{"formula": "GdBiSc₂O₆", "sg": "Pmn2₁, No. 31", "xc": "r2SCAN, quasi-harmonic to first order", "r²SCAN orientation-averaged coefficient of linear thermal expansion at 300 K [×10⁻⁶ K⁻¹]": 7.6, "mean α_L (r²SCAN, 300–1000 K) [×10⁻⁶ K⁻¹]": 8.7, "mode-averaged Grüneisen parameter at 300 K calculated with the r²SCAN functional": 1.37, "r2SCAN thermal pressure coefficient at 300 K [MPa/K]": 3.61}
{"formula": "TaNbN₂", "sg": "C2/m, No. 12", "case": "(001) in-plane biaxial strain of +3%", "xc": "rSCAN", "mean density of states in a window of roughly ±0.2 eV centred on E_F [states/eV per atom]": 0.164}
{"formula": "KNiRuO₄", "sg": "P2₁/m, No. 11", "xc": "r2SCAN+U", "remark": "the magnetic order is undecided", "maximum magnetic moment on an individual atom [μ_B]": 1.56, "J_s [T]": 0.12, "modulus of the electron spin polarization P(E_F) [%]": 100, "energetic preference for ferromagnetism over the lowest-lying alternative ordering [meV per magnetic atom]": -118}
{"formula": "Ni₃HgN", "sg": "Pm-3m, No. 221", "xc": "PBEsol, quasi-harmonic to first order", "PBEsol coefficient of linear thermal expansion (CLTE) at 300 K, averaged over the three axes [×10⁻⁶ K⁻¹]": 10.9, "average α_L (PBEsol, 300–1000 K) [×10⁻⁶ K⁻¹]": 12.2, "mode-averaged Grüneisen parameter at 300 K calculated with the PBEsol functional": 2.08}
{"formula": "CsCl-type PtMn", "case": "under an applied pressure of 10 GPa", "xc": "LAK", "mean density of states in a window of roughly ±0.2 eV centred on E_F [states/eV per atom]": 0.484, "spin polarization near the Fermi level [%]": -47.40, "maximum site-projected spin moment [μ_B]": 4.047, "measured": "PtMn (tetragonal, P4/mmm) at ambient pressure: ordered moment = 4.3 μB (for Mn, 290 K)"}
{"formula": "2H-tungsten ditelluride", "case": "2D sheet, layer count 3", "xc": "LDA", "cleavage energy [J m⁻²]": 0.36}
{"formula": "B3 aluminum arsenide", "case": "uniaxial ε_[111] = +2.25%, ε_⊥ = 0", "xc": "GW (G0W0 from PBE)", "calculated direct band gap [eV]": 2.435, "measured": "unstrained AlAs (F-43m): smallest direct gap = 3.1 eV"}
{"formula": "Sr₂GaNbO₆", "sg": "I4/m, No. 87", "xc": "r²SCAN", "formation energy [eV atom⁻¹]": -2.98}
{"formula": "bismuth vanadate", "sg": "P3₂21, No. 154", "xc": "PBE", "calculated bandgap energy [eV]": 2.66}
{"formula": "Ti6Co8Ge3Si3", "sg": "P3m1", "xc": "r²SCAN", "theoretical density [g/cc]": 6.66, "energy relative to competing phases [meV per atom]": 48, "cohesion energy [eV atom⁻¹]": 5.18}
{"formula": "Zr₂N₂Se", "sg": "P-3m1, No. 164", "xc": "r²SCAN", "volume per atom [Å³ per atom]": 15.4}
{"formula": "zinc in AlN", "xc": "VASP (PBE+U)", "defect level (VBM = 0) [eV]": 0.9442, "luminescence photon energy [eV]": 4.06}
{"formula": "D023 MnPd3", "sg": "I4/mmm", "xc": "PBE", "theoretical density [g/cc]": 10.30, "energy relative to competing phases [meV per atom]": -21, "cohesion energy [eV atom⁻¹]": 3.98, "DOS at E_F [per eV per atom]": 0.91}
{"formula": "MnCrTe₂Cl", "sg": "Pnma, No. 62", "xc": "r2SCAN+rVV10", "net spin moment [μB/atom]": 0.00}
{"formula": "La₂YLuO₆", "sg": "P3m1, No. 156", "xc": "AM05", "harmonic mean of the directional hole effective masses [m_e]": 1.095}
{"formula": "GaAlNP", "sg": "P-6m2, No. 187", "xc": "PET-OMAD-S (machine-learned potential)", "formation energy [eV atom⁻¹]": 0.01}
{"formula": "YVO3", "sg": "P63/mmc", "xc": "PBE", "volume per atom [Å³ per atom]": 12.7, "measured": "YVO3 (Pnma): volume = 11.14 Å³/atom (diffraction)"}
{"formula": "CaAl2N2", "sg": "P63/mmc", "xc": "r²SCAN", "formation energy [eV atom⁻¹]": -1.15}
{"formula": "Cd₂(SO₃)(SO₄)", "sg": "Pm, No. 6", "xc": "r²SCAN", "volume per atom [Å³ per atom]": 12.8}
{"formula": "ZrMoSi", "sg": "Pnma, No. 62", "xc": "r²SCAN", "transport spin polarisation P_t (negative for minority spin) [%]": 0.0, "lowest intraband plasma frequency over all polarization directions [eV]": 2.55, "free-carrier plasma frequency along the direction where it is highest [eV]": 3.28, "ρ_0λ [10⁻¹⁶ Ω m²]": 21.9, "(ρλ)_min (best transport axis) [10⁻¹⁶ Ω m²]": 18.3, "ρ_0λ along the worst transport axis [10⁻¹⁶ Ω m²]": 27.7}
{"formula": "Nb2CAs MAX phase", "sg": "P63/mmc", "xc": "LDA", "mean density of states in a window of roughly ±0.2 eV centred on E_F [states/eV per atom]": 0.362}
{"formula": "Fe2NBr3", "sg": "C2/m", "xc": "r2SCAN+U+rVV10", "volume per atom [Å³ per atom]": 25.5}
{"formula": "Ba defect in Ga₂₆In₁₀N₃₆ (layer thickness 10 nm)", "xc": "VASP (PBE+U)", "defect level (VBM = 0) [eV]": 1.030, "electron capture barrier height [eV]": 0.324, "decimal logarithm of the non-radiative Shockley–Read–Hall lifetime [s]": -5.82, "IQE at 1000 A/cm² [%]": 53.5}
{"formula": "AcAg₃(PO₄)₃", "sg": "Fm-3c, No. 226", "xc": "r²SCAN", "volume per atom [Å³ per atom]": 14.7}